Simulation summary

1. Tl3Cu3Ta2S8 [C2], V_Ta: r2SCAN+rVV10 with HSE06 band edges (remark: further charges may be stable) ε(+1/0) − Ev 0.61 eV, Ec − ε(+1/0) 2.01 eV, ε(0/−1) − Ev 1.10 eV, Ec − ε(0/−1) 1.52 eV, ε(−1/−3) − Ev 1.50 eV, Ec − ε(−1/−3) 1.12 eV
2. La2Pt2Cu [C2/m]: DFT-r2SCAN DOS at EF with SOC 0.55 per eV per atom, spin-orbit-corrected cohesive energy E_coh 5.31 eV/atom
3. Sr2CuO2Br [R-3m], at 600 K: DFT-r2SCAN κ_lat (a axis) 2.4 W/(m·K), lattice thermal conductivity along the b axis 2.4 W/(m·K), c-axis lattice thermal conductivity 2.2 W/(m·K)
4. Rh2ZnGa [P4/mmm]: r2SCAN+D3(BJ) N(E) within ~0.2 eV of EF 0.259 states/eV per atom, Fermi velocity averaged over the Fermi surface 7.626 10⁵ m/s
5. CuInHfS4 [Imma], Sn_In: r2SCAN with HSE06 band edges unpaired electron number in the q = +1 state 0.00, unpaired electron number in the q = 0 state 1, unpaired electron number in the q = -1 state 0.00
6. CrMnIrSi [F-43m]: DFT-r2SCAN volume dependence of the magnetic moment, ∂ln m/∂ln V 1.43, B 200 GPa
7. GaAl3As2PSb [Pm]: DFT-HSE06 computed E_gap 0.95 eV
8. La4PdPt3Si4 [P1], P1 order: PET-OMat-S (machine-learned potential) E_form -1.10 eV/atom
9. CsAuF6 [R-3m], +0.5% biaxial strain in the (0001) plane: PET-MAD-S 1.6 (machine-learned potential) (remark: without LO-TO splitting) highest-frequency Γ mode without LO–TO splitting 614 cm⁻¹ [expt.: unstrained CsAuF6 (R-3): highest zone-centre phonon = 640 cm⁻¹ (powder, infrared absorption)]
10. AlHfNbO6 [P42nm]: MACE-MPA-0 (machine-learned potential) (remark: without LO-TO splitting) highest-frequency Γ mode without LO–TO splitting 778 cm⁻¹
11. Tl2Ti(IO3)6 [R-3]: DFT-r2SCAN iodine electric field gradient (Vzz) -56.4 ×10²¹ V/m², I quadrupolar asymmetry parameter ηQ 0.38, magnitude of CQ(I) 939 MHz, highest I NQR frequency 274 MHz
12. Ru2AlSn [P4/mmm]: DFT-r2SCAN electron occupation of the 4d subshell per ruthenium atom 7.7, ruthenium 4d band centre (filled states only, Fermi level at zero) -2.11 eV, electron occupation of the 3p subshell per aluminum atom 2.0, aluminum 3p band centre (filled states only, Fermi level at zero) -3.85 eV, electron occupation of the 5s subshell per tin atom 1.1, tin 5s band centre (filled states only, Fermi level at zero) -8.84 eV
13. LaAsTe [Pnma], electrons: HSE06 + spin-orbit coupling Seebeck coefficient at 900 K and a carrier concentration of 1e+18 cm⁻³ -43 uV/K, Seebeck coefficient at 900 K and a carrier concentration of 1e+19 cm⁻³ -194 uV/K, Seebeck coefficient at 900 K and a carrier concentration of 1e+20 cm⁻³ -194 uV/K, Seebeck coefficient at 900 K and a carrier concentration of 1e+21 cm⁻³ -77 uV/K
14. SrMgZn5 [I-4m2]: DFT-r2SCAN phonon-limited in-plane resistivity ρab at 300 K 21.38 uOhm cm, c-axis ρe-ph at 300 K 19.40 uOhm cm, electron-phonon coupling strength λ 0.483, electron mean free path at 300 K 8.602 nm
15. (1-11) Ge3(PO4)F3 surface [P1], terminated by O (out of OF), with GeOF beneath, from the bulk band edges: DFT-r2SCAN surface ionization potential 7.38 eV
16. La2YCuS5 [Pnma]: r2SCAN shifted to the HSE06 gap long-wavelength limit of the optical refractive index n∞ 2.63, ion-clamped dielectric constant 6.94, real refractive index (589 nm) 2.87, Δn (long-wavelength limit) 0.041, birefringence (λ = 589 nm) 0.059, direct optical absorption onset E_onset at 1 μm⁻¹ 2.23 eV